Simulation summary

Compound & Symmetry & Case & Functional & Result & experimental value \\
\hline
NaEu(C2O4)(SO3)·3H2O & P-1 & - & r2SCAN+rVV10 & calculated minimum vertical gap between the valence and conduction bands 0.15 eV & - \\
potassium cyanate & Ima2 & - & HSE06 & calculated minimum vertical gap between the valence and conduction bands 6.47 eV; calculated energy gap including spin-orbit interaction 6.36 eV & - \\
thortveitite-type calcium pyroarsenate & C2/m & - & HSE06 & calculated minimum vertical gap between the valence and conduction bands 5.71 eV & - \\
CrSb2Se4 & C2/m & - & HSE06 & calculated minimum vertical gap between the valence and conduction bands 0.32 eV & - \\
HfOSe & P2_13 & - & HSE06 & calculated minimum vertical gap between the valence and conduction bands 4.14 eV; calculated energy gap including spin-orbit interaction 3.17 eV & - \\
SrMg2Sb2 & P-3m1 & - & HSE06 & calculated minimum vertical gap between the valence and conduction bands 2.18 eV; calculated energy gap including spin-orbit interaction 1.28 eV & - \\
CaCrO4·H2O & Pbca & - & HSE06 & calculated minimum vertical gap between the valence and conduction bands 4.34 eV; calculated energy gap including spin-orbit interaction 4.34 eV & - \\
Cs2EuF5 & C2/m & - & HSE06 & calculated minimum vertical gap between the valence and conduction bands 5.13 eV & - \\
MnTaO4 & P-1 & - & GW (G0W0@r2SCAN) & calculated minimum vertical gap between the valence and conduction bands 2.35 eV; calculated energy gap including spin-orbit interaction 2.32 eV; quasiparticle residue at the top of the valence band 0.71; quasi-particle pole strength at the conduction band bottom 0.71 & - \\
CeAcBeN3 & P2_1/m & - & r2SCAN & calculated minimum vertical gap between the valence and conduction bands 1.27 eV; calculated energy gap including spin-orbit interaction 1.10 eV & - \\
C14H12MnNO3 & P-1 & - & HSE06 & calculated minimum vertical gap between the valence and conduction bands 3.87 eV; calculated energy gap including spin-orbit interaction 3.86 eV & - \\
Li2SrNbF8 & I-4 & - & HSE06 & calculated minimum vertical gap between the valence and conduction bands 3.29 eV & - \\
BiCrWO6 & P42nm & - & HSE06 & calculated minimum vertical gap between the valence and conduction bands 3.03 eV; calculated energy gap including spin-orbit interaction 2.71 eV & - \\
HgS & P42/mnm & - & HSE06 & calculated minimum vertical gap between the valence and conduction bands 0.55 eV; calculated energy gap including spin-orbit interaction 0.54 eV; calculated SOC-corrected minimum direct gap 0.54 eV & HgS (P3121): band gap 2.1 eV (red form); HgS (cinnabar (alpha), P3121): band gap 2.1 eV (direct) \\
KYS2 & I4_1/amd & - & HSE06 & calculated minimum vertical gap between the valence and conduction bands 3.01 eV & - \\
Pb2V2O5(SeO3)2 & P-1 & - & HSE06 & calculated minimum vertical gap between the valence and conduction bands 3.70 eV; calculated energy gap including spin-orbit interaction 3.63 eV; calculated SOC-corrected minimum direct gap 3.68 eV & Pb2V2O5(SeO3)2 (triclinic): band gap 2.39 eV \\
Cs2BeGeSe4 & Fddd & - & HSE06 & calculated minimum vertical gap between the valence and conduction bands 3.04 eV; calculated energy gap including spin-orbit interaction 2.89 eV & - \\
ZrO2 & P-62m & - & HSE06 & calculated minimum vertical gap between the valence and conduction bands 3.22 eV & ZrO2 (monoclinic, P21/c): smallest direct gap 5.3 eV (electron energy loss spectroscopy) \\
CdGa2Cl8 & C2/m & - & HSE06 & calculated minimum vertical gap between the valence and conduction bands 5.18 eV; calculated energy gap including spin-orbit interaction 5.17 eV & - \\
K2TlNiF6 & R-3 & - & r2SCAN+U & calculated minimum vertical gap between the valence and conduction bands 1.75 eV; calculated energy gap including spin-orbit interaction 1.11 eV & - \\
Ca2MnZrO6 & P2_1/c & - & HSE06 & calculated minimum vertical gap between the valence and conduction bands 3.67 eV & - \\
SrCa2SnTe4 & I4/mmm & - & HSE06 & calculated minimum vertical gap between the valence and conduction bands 1.29 eV; calculated energy gap including spin-orbit interaction 1.08 eV & - \\
RbNa2AgO2 & Pnnm & - & HSE06 & calculated minimum vertical gap between the valence and conduction bands 3.27 eV; calculated energy gap including spin-orbit interaction 3.16 eV & - \\
zinc-blende BP & F-43m & on the r2SCAN structure & DD-r2SCANH & calculated minimum vertical gap between the valence and conduction bands 4.27 eV & BP (F-43m): smallest direct gap 4.25 eV (film, photo- and electroreflectance) \\